Calculated properties

- HfI6Ti (space group C2/m): r2SCAN+U+rVV10 shifted to the HSE06 gap calculated onset above band gap 0.14 eV, onset of direct absorption at 10 per μm 1.93 eV, direct absorption at 589 nm 16 per μm, efficiency of an ideal solar cell 0.5 μm thick by direct absorption 23.7 %
- tetragonal CuBSe2(101)/orthorhombic Cu3AsS4(010) heterojunction: r2SCAN+rVV10 with HSE06 band edges valence offset (film less substrate) 0.101 eV, conduction offset (film less substrate) 1.48 eV
- Ag2O4SiZn (space group Pc), uniaxial [001] strain of +0.5%: SG4 calculated smallest direct gap 0.645 eV
- BiLiPb (space group P4/nmm): PET-OMAD-S+D3(BJ) (machine-learned potential) elastic constant C44 6.50 GPa, Poisson's ratio (Hill average) 0.352, longitudinal speed of sound in a polycrystal 2.557 km/s, transverse speed of sound in a polycrystal 1.220 km/s, elastic Debye temperature 140.1 K
- CaCsCuH4 (space group P21/m): r²SCAN mean electron mass 0.91 electron masses
- Cl4ScTl (space group P2/c): r2SCAN+rVV10 shifted to the HSE06 gap onset of direct absorption at 1 per μm 4.57 eV, calculated onset above band gap 0.12 eV, onset of direct absorption at 10 per μm 4.89 eV, direct absorption at 589 nm 0.00 per μm, efficiency of an ideal solar cell 0.5 μm thick by direct absorption 0.0 %
- calcium orthostannate (Ca2SnO4) (space group Imma): r²SCAN mean electron mass 0.39 electron masses
- FeSSe (space group P2/m): r²SCAN bulk over shear modulus 1.23, longitudinal sound speed 6.80 km/s, transverse sound speed 4.25 km/s, mean sound speed 4.68 km/s, Debye temperature 565 K, minimum lattice thermal conductivity 1.4 W/(m K)
- rubidium vanadyl phosphate (RbVO(PO4)) (space group P212121): HSE06 sizes of the largest moments within atomic spheres (V) 0.70 μB
- RbMnF4 (space group P21/c): r2SCAN+U mean phonon frequency (Rb) 82 cm-1, mean phonon frequency (Mn) 301 cm-1, mean phonon frequency (F) 277 cm-1
- Ni0.733Ru0.267Al (space group Pm-3m), randomly mixed alloy: r²SCAN volume 12.2 Å³ per atom
- Ir2Mg2PtY3Zn (space group Amm2): r²SCAN shear modulus 35.9 GPa, Young's modulus 96.5 GPa, Poisson ratio 0.34, density 8.81 g/cm³, hydrostatic bulk modulus 103 GPa, universal anisotropy index 0.55
- Ga2MgPd2Zn2 (space group R-3m): r²SCAN shear modulus 38.2 GPa, Young's modulus 102 GPa, Poisson ratio 0.34, density 7.68 g/cm³, hydrostatic bulk modulus 99.7 GPa, universal anisotropy index 1.2
- manganese monogermanide (MnGe) (space group P63/mmc): r²SCAN largest atomic moment 3.31 μB, magnetisation 1.10 T, size of the spin polarisation at Fermi level 25 %, lead of parallel spins over the best other order 26 meV per magnetic atom [observed: MnGe (B20, P213): ordered moment 1.81 μB (for Mn, neutron powder diffraction), saturation moment per atom 0.95 μB (in a saturating field, 5 K, approximate; field-induced technical saturation above about 13 T, helimagnet, magnetization curves)]
- Ca4H5N (space group Immm): r²SCAN volume 15.0 Å³ per atom
- Si3N4 (space group I-42m): HSE06 calculated band gap 4.37 eV [observed: Si3N4 (amorphous): band gap 5.0 eV (stoichiometric)]
- PtSSe (space group P21/m), 300 K: r2SCAN+rVV10 median free path (heat carriers) 130 nm, median speed (heat carriers) 2.7 km/s, median lifetime (heat carriers) 36 ps
- Al2Cd2Te5 (space group C2), neutral vacancy on the Cd sublattice (VCd), Cd-rich limit: r2SCAN+rVV10 defect formation energy 2.49 eV
- indium(III) telluride (In2Te3) (space group Imm2): HSE06 + spin-orbit coupling undoped Seebeck coefficient with scattering by density of states (600 K) -714 μV/K, undoped Seebeck coefficient with scattering by density of states (900 K) -474 μV/K
- P4/mbm V3B2(100) on Ima2 Sr2In2O5(100): r2SCAN+rVV10 shortest distance across 1.75 Å
- As4GeSiSn2 (space group I-42m): r²SCAN volume 25.6 Å³ per atom
- Ag3CaIn2 (space group P63/mmc): r²SCAN colour CIELAB (L*) 87, colour CIELAB (a*) -1, colour CIELAB (b*) -3, colour CIELAB (C*) 3
- matlockite-structured LaOBr(001) with an In(101) overlayer: r2SCAN+rVV10 with HSE06 band edges electron barrier 1.25 eV
- BC3V6 (space group P21/m): r²SCAN electrons per atom (filled shells, V 3d) 3.9, band centre from the Fermi level (filled shells, V 3d) -2.58 eV, electrons per atom (filled shells, B 2p) 2.7, band centre from the Fermi level (filled shells, B 2p) -3.22 eV, electrons per atom (filled shells, C 2p) 3.3, band centre from the Fermi level (filled shells, C 2p) -4.43 eV